First-principles data

[r2SCAN+rVV10] SrAg2BiSb in P4/nmm: real relative permittivity (n² − k²) at 633 nm = 11, imaginary permittivity ε″ at 633 nm = 12
[r2SCAN] Cu5Ag in Pmmm: Ag-site V_zz = 2.38 ×10²¹ V/m², electric field gradient asymmetry η at the silver nucleus = 0.30
[r2SCAN] SrTaO2N in Pmn21: stiffness coefficient c44 = 57.0 GPa, stiffness coefficient c55 = 110 GPa, stiffness coefficient c66 = 107 GPa
[r2SCAN] Sr2La3Si7 in P-62m: interband contribution to ε_2 at 3 eV = 10, interband contribution to ε_2 at 5 eV = 7.9
[r2SCAN + spin-orbit coupling] CaBe2N2 in I4/mcm: spin splitting ΔE_VB = 0.00 meV, valence-band spin-splitting strength α_v = 0.00 eV Å, spin splitting of the conduction band = 0.00 meV, linear spin-splitting coefficient of the conduction band = 0.00 eV Å
[r2SCAN] Ba5(BO3)3Cl in C2221: incompressibility = 68 GPa
[r2SCAN] Hf4Ti2Al3C3 in C2/c: n(Hf 5d) per atom summed over filled states = 3.0, Hf 5d-band center vs. E_F (occupied states) = -2.70 eV, n(Ti 3d) per atom summed over filled states = 2.8, Ti 3d-band center vs. E_F (occupied states) = -2.12 eV, n(Al 3p) per atom summed over filled states = 2.3, Al 3p-band center vs. E_F (occupied states) = -2.39 eV
[r2SCAN with HSE06's shift] a-Ge43Se38Te19 (remark: a learned potential made the glass): n(1550 nm) = 3.404
[r2SCAN] Y2TeO6 in P21/c, at 300 K: lattice thermal conductivity along the a axis = 5.1 W m⁻¹ K⁻¹, b-axis lattice thermal conductivity = 4.8 W m⁻¹ K⁻¹, phonon thermal conductivity parallel to c = 2.6 W m⁻¹ K⁻¹
[r2SCAN+DMFT at 600 K with a fixed double counting, paramagnetic] TiTaN in P3m1, double counting: fixed, bands: r2scan, kelvin: 600: paramagnetic DMFT band gap = 0.0 eV, DMFT mass renormalization = 1.08, Sommerfeld coefficient γ per formula unit from DMFT = 1.8 mJ/(mol K²), largest PM-state long-lived site magnetic moment along one axis calculated with DMFT = 0.00 μB, maximum DMFT instantaneous local moment √⟨m_z²⟩ = 1.505 μB
[r2SCAN+rVV10] C6H9ClCuN2O4 in P-1: energy above hull (E_hull) = 181 meV per atom, atomization energy per atom = 4.59 eV atom⁻¹, density = 2.11 g/cm^3
[r2SCAN] ZrTi2Zn9 in R-3m: unscreened plasma frequency = 2.60 eV, Fermi-surface rms average of v_F = 3.16 ×10⁵ m/s, ρλ = 25.4 ×10⁻¹⁶ Ω m², minimum unscreened plasma frequency = 2.59 eV, largest principal value of ω_p = 2.64 eV, electrical resistivity times electron mean free path (ρ·λ) for transport along the best axis = 24.6 ×10⁻¹⁶ Ω m²
[r2SCAN] CoAuZn2 in P4/mmm: stiffness coefficient c11 = 158 GPa, stiffness coefficient c12 = 127 GPa, stiffness coefficient c13 = 117 GPa, stiffness coefficient c33 = 169 GPa, stiffness coefficient c44 = 75.4 GPa, stiffness coefficient c66 = 87.6 GPa
[r2SCANh] rutile NiF2 in P42/mnm: elastic stiffness coefficient c33 = 229 GPa, elastic stiffness coefficient c44 = 46.3 GPa, elastic stiffness coefficient c66 = 106 GPa; vs observed: C33 = 220.8 GPa (300 K, ultrasonic pulse superposition), C44 = 46.5 GPa (300 K, ultrasonic pulse superposition), C66 = 99.4 GPa (300 K, ultrasonic pulse superposition)
[r2SCAN+rVV10] Hg2GePo4 in I-4: density of states at the Fermi level = 0.007 per eV per atom
[PBEsol] CoRh2Pd12 in C2/m (remark: doubtful: it relaxed to a cell whose proportions differ from the given one's by over 8%): DOS within ~0.4 eV of E_F = 1.538 states/eV per atom, spin polarization near the Fermi level = -9.43 %, maximum local spin moment = 2.112 μB, enthalpy of mixing ΔH_mix from the R-3m end members RhPd4 and CoPd4 = 4.334 meV per atom